Computed values

- Li3SbO3 (I-43m): r2SCAN energy separation between the two highest valence bands 0.00 eV
- Cd2MgSTe2 (P3m1): PBEsol heat of formation -0.58 eV per atom
- CoNi2Bi2S2 (C2/m): r2SCAN 6p orbital population per Bi atom (occupied states) 3.1, occupied Bi 6p band center relative to the Fermi level -3.69 eV, 3p orbital population per S atom (occupied states) 4.6, occupied S 3p band center relative to the Fermi level -4.65 eV
- CdSnGeAsP (I41md): r²SCAN+rVV10 magnetic moment 0.00 μB/atom
- monoclinic Ni3Sn4(100)/tetragonal WO3(001) interface: r²SCAN+rVV10 with HSE06 band edges (remark: this method failed a lab check: a barrier's change between two metals on one substrate) n-type barrier height -0.67 eV, p-type barrier height 2.34 eV
- FePt3 (Pmmn): r2SCAN saturation magnetic polarisation Js 0.90 T, spin polarization of the density of states at the Fermi level -24 % [observed: Fe0.25Pt0.75 (alloy, Fm-3m): saturation moment per atom 0.94 μB (4.2 K, magnetization)]
- CaPtAs2 (P2/m): r2SCAN heat of formation -0.90 eV per atom
- PdPtCu6 (P4/mmm): r2SCAN total DOS at the Fermi energy calculated with SOC 0.40 per eV per atom
- IGZO (InGaZnO4) (P2/m), Sn on the Ga site paired with an In-site vacancy, modeled as an ordered alloy: HSE06 (remark: Sn_Ga–v_In(+2) can rearrange into a lower defect; the host may rearrange around Sn_Ga–v_In(+2); a lower state of Sn_Ga–v_In(+2) may be missing; Sn_Ga–v_In can rearrange into a lower defect) spin magnetic moment in the +2 charge state 2 μB
- Ag6Cu3F14 (P1): r²SCAN+U volume per atom 13.6 Å³ per atom
- C4H8Cl2NpO3 (C2/c): HSE06 magnitude of the largest Np magnetic moment within atomic spheres 0.79 μB
- BiGeRuO7 (Cc): r²SCAN+rVV10 largest local moment 1.08 μB, saturation magnetic polarisation Js 0.00 T, energy gain of the FM state over the most stable alternative spin configuration -201 meV per magnetic atom
- Ba2LaTaO6 (Fm-3m): PBEsol lowest zone-centre optic mode frequency (negative when imaginary) -152.2 cm-1
- CoCrS3 (P21/m), 300 K: r2SCAN κ_lat (a axis) 9.5 W/(m·K), κL along b 19 W/(m·K), lattice thermal conductivity along the c axis 6.7 W/(m·K)
- HBiSe2O6, neutral Se-site vacancy (site 1 of 2) in a sheet, periodic cell with 30 atoms: MS1 (remark: doubtful) E_vac − E_CBM 3.89 eV
- Mg6AlBi (Amm2): r2SCAN Al 3p partial density of states at the Fermi level per eV per Al atom 0.51, Bi 6s partial density of states at the Fermi level per eV per Bi atom 0.031, Bi 6p partial density of states at the Fermi level per eV per Bi atom 0.30
- Y2ScN3 (P-3m1), N self-interstitial: r²SCAN with HSE06 band edges unpaired-electron count n_unp at a net charge of +2 1, unpaired-electron count n_unp at a net charge of +1 2, unpaired-electron count n_unp at a net charge of 0 1, unpaired-electron count n_unp at a net charge of -1 0.00
- cotunnite (PbCl2) (Pnma): r²SCAN+rVV10 m*h,a 1.6 m_e, hole effective mass along the b axis 2.3 m_e, effective mass of holes in the c direction 5.4 m_e
- R3c BiFeO3(11-20) on Fm-3m ThO2(110): r²SCAN+rVV10 with HSE06 band edges VBO (BiFeO3 relative to ThO2) 0.927 eV, CBO (BiFeO3 relative to ThO2) -1.72 eV
- C11H19NO5 (P21): r²SCAN+rVV10 distance between the nearest hydrogen and oxygen atoms 1.00 Å, distance between the nearest carbon and hydrogen atoms 1.09 Å, distance between the nearest carbon and oxygen atoms 1.22 Å, distance between the nearest carbon and nitrogen atoms 1.34 Å
- Sb3AsTe6 (P21/m): r²SCAN with spin–orbit coupling (remark: The undoped crystal's own electrons and holes change the coefficient by 10 μV/K or more up to 10¹⁹ per cm³ at 300 K, up to 10²⁰ at 600 K and up to 10²⁰ at 900 K, and the second set's often at heavier doping and lower temperature too. Those values, of which some even have their sign reversed, hang on the gap, and on giving electrons and holes the same relaxation time. r2SCAN usually makes a gap too narrow. HSE06 gives these bands a gap of 0.28 eV) intrinsic thermopower along the most conductive direction at 300 K -194 uV/K, intrinsic thermopower along the most conductive direction at 600 K -122 uV/K, intrinsic thermopower along the most conductive direction at 900 K -91 uV/K, intrinsic thermopower along the second most conductive direction at 300 K -169 uV/K, intrinsic thermopower along the second most conductive direction at 600 K -122 uV/K, intrinsic thermopower along the second most conductive direction at 900 K -105 uV/K
- Ba2In6Cd (P-3m1): r2SCAN (remark: without LO-TO splitting) highest optical phonon frequency at Γ 134 cm-1
- ScZrNi10 (Pmmm): r2SCAN volume per atom 12.5 Å³ per atom
- C16H13N3O5S (P-1): r²SCAN+rVV10 shifted to the HSE06 gap index of refraction at 30° to the b-axis for a wavelength of 589 nm 1.55, index of refraction at 26° to the a-axis for a wavelength of 589 nm 2.00, n (λ = 589 nm, E at 8° to c) 2.17